Task: estimate the r2SCAN+rVV10 with HSE06 band edges result for P42/nmc HfO2(001) on Immm Rb2PtS2(001), fit 2.
Answer: valence band offset ΔEv (positive if lower in the substrate) -5.32 eV and conduction band offset ΔEc (positive if lower in the substrate) -1.43 eV

Task: estimate the HSE06 result for Sn3O4 (space group P21/c).
Answer: calculated band gap Eg 2.49 eV
When Sn3O4 (P21/c) is measured, the band gap is 2.61 eV (nanostructure, diffuse reflectance).

Task: estimate the r2SCAN result for orthorhombic Br5Hg3K3O6S2 (space group Pnma).
Answer: calculated band gap Eg 2.46 eV

Task: estimate the r2SCAN+rVV10 result for a film of Ag (111) on Mg-terminated KMgF3 (001) (remark: this method failed a lab check: a work of adhesion's change between two substrates).
Answer: work of interfacial separation per unit area 0.45 J/m^2, adhesion energy Wad (capped at twice the metal's surface energy) 0.45 J/m^2 and contact angle θ 129 deg

Q: What does r2SCAN give for Sr2InAl3 (space group Cm)?
A: The atomic volume is 26.2 Å^3/atom.

Task: estimate the r2SCAN result for orthorhombic F7Pu2Tl (space group Cmmm).
Answer: m*_DOS (electrons) 29 m0, Nc at 300 K 3.9e+21 cm^-3, spacing of the two lowest conduction bands in the spin channel of the CBM 0.00 eV and splitting between the top valence band and the next same-spin band 0.03 eV

Q: What does r2SCAN+rVV10 give for P4/nmm LaOCl(001) on F-43m InP(100)?
A: The interface separation energy is 0.619 J/m^2, the closest atomic contact across the interface is 2.82 Å and the interface dipole potential is 0.126 eV.

Q: What does r2SCAN give for Ba12RhAu6 (space group R-3)?
A: The density of states at the Fermi level with spin-orbit coupling is 0.65 per eV per atom.

Q: What does r2SCAN+rVV10 give for Tb4SiBr6 (space group Pbam)?
A: The product of resistivity and electron mean free path along the least favourable axis is 884 ×10⁻¹⁶ Ω m².

Task: estimate the HSE06 result for Bi on Ge's site next to interstitial F in diamond-cubic Ge (space group Fd-3m) (remark: shallow levels aren't counted).
Answer: equilibrium charge state over the whole gap 0 e

Task: estimate the r2SCAN result for Fe7RhNi2 (space group P3m1).
Answer: magnetic moment 2.05 μB per atom

Task: estimate the r2SCAN result for Sc2ZrP3 (space group Pnma).
Answer: mean net atomic charge of Sc from Bader analysis 1.68 e, mean net atomic charge of Zr from Bader analysis 1.83 e and mean net atomic charge of P from Bader analysis -1.73 e

Task: estimate the r2SCAN result for Mo2CuGa5 (space group Cmmm).
Answer: Mo 4d projected DOS at the Fermi level (states/eV per Mo atom) 0.27, Cu 3d projected DOS at the Fermi level (states/eV per Cu atom) 0.049, Ga 4s projected DOS at the Fermi level (states/eV per Ga atom) 0.003 and Ga 4p projected DOS at the Fermi level (states/eV per Ga atom) 0.023

Q: What does AMSET without the carriers' screening of phonons (r2SCAN's bands fitted to HSE06's, with spin-orbit coupling) give for tetragonal Cu2GeMgTe4 (space group I-42m) (temperature: 900, bands: hse06, carriers: holes, doping: 19)?
A: The Seebeck coefficient calculated with AMSET at 900 K and a hole concentration of 10¹⁹ cm⁻³ is 414 μV/K, the maximum p-type power factor at 900 K from AMSET is 45.4 μW/(cm K²), the AMSET best-axis power factor S²σ at optimal hole doping at 900 K is 47.6 μW/(cm K²), the ratio of the maximum p-type power factor along the best axis to the worst-axis power factor at the same carrier concentration (AMSET, 900 K) is 1.2 and the maximum p-type thermoelectric figure of merit at 900 K (assumed κL) is 1.83.

Task: estimate the r2SCAN shifted to the HSE06 gap result for rhombohedral O15Rh5Sr6 (space group R32).
Answer: refractive index perpendicular to the c axis at 589 nm 2.15 and refractive index for 589 nm light polarised parallel to the c-axis 3.21

Q: What does r2SCAN give for orthorhombic Mo3NbW2 (space group Cmmm)?
A: The Im ε_inter at ħω = 3 eV is 21 and the Im ε_inter at ħω = 5 eV is 24.

Task: estimate the r2SCAN result for triclinic Au5BO4 (space group P-1).
Answer: atomic volume 14.7 Å^3/atom

Task: estimate the HSE06 result for NiGe(010)/Ge(001) contact with Te dopant atoms on interfacial Ge sites (incorporated dose: 1.55x10^14 at/cm2) (remark: a lone dopant may differ; an idealized interface; the same calculation in r2SCAN failed its lab check).
Answer: energy change on moving the impurity from bulk germanium to the interface -1.36 eV, E_seg (relative to bulk NiGe) -0.49 eV and ΔE for impurity transfer (bulk Ge → bulk NiGe) -0.87 eV

Q: What does LDA give for cubic AlMnTe (space group F-43m) (in the unit cell of MnRhTe)?
A: The density of states within about 0.2 eV of the Fermi energy is 1.034 states/eV per atom, the ⟨vF⟩ is 3.345 10⁵ m/s, the spin polarisation near the Fermi level is -54.84 % and the max. atomic spin moment ms is 2.775 Bohr magnetons.

Q: What does r2SCAN give for orthorhombic Ca6Ni2Sn (space group Immm)?
A: The Ni 3d orbital occupancy per atom is 9.1, the Ni 3d-band center vs. EF (occupied states) is -1.43 eV, the Sn 5s orbital occupancy per atom is 1.8, the Sn 5s-band center vs. EF (occupied states) is -7.02 eV, the Sn 5p orbital occupancy per atom is 4.3 and the Sn 5p-band center vs. EF (occupied states) is -1.58 eV.

Task: estimate the r2SCAN+rVV10 result for monoclinic Bi2Ca5 (space group C2/c).
Answer: Bi 6s orbital occupancy per atom 1.9, Bi 6s-band center vs. EF (occupied states) -11.24 eV, Bi 6p orbital occupancy per atom 4.9 and Bi 6p-band center vs. EF (occupied states) -2.75 eV

Q: What does r2SCAN give for rutile TaO2 (space group P42/mnm)?
A: The atomic volume is 11.7 Å^3/atom.
Experiment gives TaO2 (I41/a) a volume of 11.31 Å³/atom (diffraction).

Q: What does r2SCAN shifted to the HSE06 gap give for rhombohedral CdF6Tc (space group R-3)?
A: The optical absorption edge at 1 μm⁻¹ (direct transitions only) is 5.32 eV, the calculated absorption edge offset above Eg is 1.13 eV, the optical absorption edge at 10 μm⁻¹ (direct transitions only) is 6.91 eV, the α_direct at λ = 589 nm is 0.00 per μm and the maximum theoretical PV efficiency for a 0.5-micrometer-thick absorber (direct absorption only) is 0.0 %.

Task: estimate the r2SCAN result for CaCuSi3 (space group I4mm).
Answer: ρ0λ along c 53.50 10⁻¹⁶ Ω m²